Computed values

Q: What does DFT (PBEsol) give for K2PdC2 (space group P-3m1)?
A: The c33 is 280.9 GPa, the c44 is 5.86 GPa and the νH is 0.308.

Q: What does r2SCAN+U give for CoMn2F6 (space group C2/m)?
A: The volume is 12 Å³ per atom.

Task: estimate the r2SCAN+rVV10 result for ZrNH (space group F-43m) (spin polarisation off).
Answer: volume 10 Å³ per atom

Task: estimate the PET-OMAD-S+D3(BJ) (machine-learned potential) result for an isolated sheet of tungsten disulfide (WS2) (space group P6_3/mmc) (4 layers thick).
Answer: cleaving energy 1.0 J/m2

Q: What does PBE+D3(BJ) give for the (11-20) ordered In0.5Ga0.5P0.5Sb0.5 surface (space group R3m) (8.6 Å thick film)?
A: The surface ionization potential is 4.8 eV.

Q: What does HSE06@PBE give for NaP2BiSe6 (space group P21) (remark: doubtful: the k-points may have missed a band edge, or a crossing of bands)?
A: The calculated E_gap is 2.5 eV.

Q: What does PBE0@PBE give for zinc-blende InP (space group F-43m)?
A: The calculated minimum direct band gap is 1.985 eV.
As measured, it has a band gap of 1.34 eV (zinc blende, 300 K).

Task: estimate the r2SCAN+rVV10 result for Cs3Au3Se4 (space group C2/m).
Answer: crystallographic density Dx 6.23 g/cm3, energy relative to competing phases 90 meV atom⁻¹ and E_coh 3.17 eV/atom

Task: estimate the DFT (PBEsol) result for β-lead(II) oxide (space group Pbcm) (remark: without LO-TO splitting).
Answer: highest phonon wavenumber at q = 0 (without LO–TO splitting) 424 1/cm

Q: What does HSE06 hybrid DFT give for Tl2AcAgTe3 (space group R3m)?
A: The calculated minimum direct band gap is 1.49 eV.

Task: estimate the r2SCAN meta-GGA result for D03-ordered Fe3Co.
Answer: bulk modulus K 202 GPa

Task: estimate the r2SCAN meta-GGA result for Sn2SeBr2 (space group R-3m).
Answer: ε∞ 8.67

Task: estimate the DFT (PBEsol) result for NaCl-type thallium(I) iodide.
Answer: bulk modulus K 19 GPa
Measurements on TlI (Cmcm) find a bulk modulus of 17.1 GPa.

Task: estimate the r2SCAN, from the optical spectrum result for titanium silicon carbide (Ti3SiC2) (space group P6_3/mmc).
Answer: ħω_p (Drude) 4.29 eV

Q: What does r2SCAN meta-GGA give for antifluorite Rb2S (space group Fm-3m) (at 6 GPa)?
A: The volume is 32 Å³ per atom.
Experiment gives Rb2S (Fm-3m) at ambient pressure a volume of 37.31 Å³/atom (diffraction).

Task: estimate the r2SCAN meta-GGA result for CsCu3Si4O12 (space group C2/m).
Answer: crystallographic density Dx 4.10 g/cm3, energy relative to competing phases 25 meV atom⁻¹, E_coh 5.45 eV/atom and Fermi-level density of states 0.21 per eV per atom

Q: What does r2SCAN meta-GGA give for Ta3Re3BeSi2 (space group P-62m)?
A: The heat of formation is -0.6 eV/atom.

Task: estimate the r2SCAN meta-GGA result for RaAl4 (space group I4/mmm).
Answer: magnetic moment per atom 0.0 μB/atom

Q: What does AM05 give for 211 MAX phase Nb2AlC?
A: The density of states N(E) averaged over approximately EF ± 0.2 eV is 0.395 states/eV per atom.

Q: What does r2SCAN meta-GGA give for CrMnFe4As2 (space group Amm2)?
A: The volume is 14 Å³ per atom.

Q: What does r2SCAN meta-GGA give for NaFe2O4 (space group P21/m)?
A: The heat of formation is -1.6 eV/atom.

Q: What does PET-OMat-S (machine-learned potential) give for Nb4C3N2 (space group C2/m)?
A: The Debye temperature ΘD from the average sound velocity is 548.1 K.

Task: estimate the DFT (PBEsol) result for CoCu2Al (space group P4/mmm) (remark: doubtful).
Answer: density of states N(E) averaged over approximately EF ± 0.2 eV 0.456 states/eV per atom

Task: estimate the r2SCAN meta-GGA result for 3R-calcium disilicide (at 2 GPa) (remark: doubtful).
Answer: bulk resistivity at room temperature 41 μΩ·cm
In the lab, CaSi2 (3-layer polytype, R-3m) at ambient pressure shows a resistivity of 33.2 μΩ cm (polycrystal, 273 K).

Q: What does SevenNet-0 (machine-learned potential) give for CsCl-type TiRu?
A: The VRH shear modulus G is 51.28 GPa, the E_Hill is 142.4 GPa, the c11 is 290.3 GPa, the c12 is 173.5 GPa, the c44 is 47.02 GPa and the νH is 0.388.

Q: What does LAK give for GaAlO3 (space group Cm) (biaxial ε∥ = -2.4%, (100) plane)?
A: The calculated E_gap is 4.5 eV.
In experiments on GaAlO3 (alloy, R-3c), the band gap is 6.45 eV (film, XPS energy-loss onset).

Task: estimate the r2SCAN meta-GGA result for Na4BiH (space group P-6).
Answer: volume 29 Å³ per atom

Q: What does PBEsol on HSE06 bands + spin-orbit coupling give for antifluorite sodium sulphide (biaxial ε∥ = +2%, (001) plane)?
A: The electron mobility (directional average, 300 K) is 77.88 cm2/V·s, the electron mobility (strain-plane average, 300 K) is 78.07 cm2/V·s and the electron mobility μe normal to the strain plane at room temperature is 77.50 cm2/V·s.

Task: estimate the r2SCAN meta-GGA result for Th2Co2Sn (space group Immm).
Answer: volume 22 Å³ per atom

Q: What does r2SCAN+rVV10 give for Li2NiC (space group P6/mmm)?
A: The heat of formation is 0.2 eV/atom.

Task: estimate the r2SCAN+rVV10 result for Na3PO3Se (space group R3c).
Answer: calculated E_gap 4.3 eV

Q: What does HSE06 hybrid DFT give for periclase (magnesium oxide)?
A: The heat of formation is -2.8 eV/atom.
Experimentally, MgO (Fm-3m) has a formation enthalpy of -601.7 kJ/mol (298.15 K, coarse-grained).